DFT-r2SCAN predicts that Sr2RuNbO6 [I4122] has a mean atomic volume of 13 Å³ per atom. DFT-PBEsol predicts that orthorhombic YPtAlGe [Cmcm, #63] (-4.5% biaxial strain in the (001) plane) has a mean atomic volume of 18 Å³ per atom. N12 gives tetragonal Bi2O2Se [I4/mmm, #139] a mean atomic volume of 18 Å³ per atom. Experimentally, it has a volume of 18.49 Å³/atom (diffraction). r²SCAN+U gives monoclinic Bi3FeCr2O12 [C2/c, #15] a mean atomic volume of 13 Å³ per atom. DFT-r2SCAN gives LuAuSi [F-43m] a mean atomic volume of 21 Å³ per atom. As measured, LuAuSi (P-6m2) has a volume of 18.79 Å³/atom (diffraction). DFT-HSE06 gives Hf3Pb [Pm-3m] a mean atomic volume of 22 Å³ per atom. DFT-r2SCAN gives AgZn2F5 [C2/m] a mean atomic volume of 13 Å³ per atom. r²SCANh gives monoclinic Zn16ZrTi7O32 [C2, #5] a mean atomic volume of 11 Å³ per atom. DFT-r2SCAN predicts that orthorhombic Ti6Co2Pd [Immm, #71] has a mean atomic volume of 15 Å³ per atom. DFT-HSE06 predicts that LuVNO [P4/mmm] (+4.5% biaxial strain in the (001) plane) has a mean atomic volume of 13 Å³ per atom. r²SCAN+rVV10 gives cubic Cs2AgAmI6 [Fm-3m, #225] a mean atomic volume of 44 Å³ per atom. OFR2 predicts that tetragonal LuRh2PtB [P4/mmm, #123] has a mean atomic volume of 14 Å³ per atom. DFT-PBEsol gives trigonal In4P2BiSb [P3m1, #156] a mean atomic volume of 30 Å³ per atom. DFT-r2SCAN gives orthorhombic Sr2CaAlO4F [Fmmm, #69] a mean atomic volume of 13 Å³ per atom. DFT-r2SCAN predicts that Mg2Sn2GeO8 [C2] has a mean atomic volume of 12 Å³ per atom. DFT-r2SCAN predicts that monoclinic CdB2O2(OH)4 [C2/c, #15] has a mean atomic volume of 8 Å³ per atom.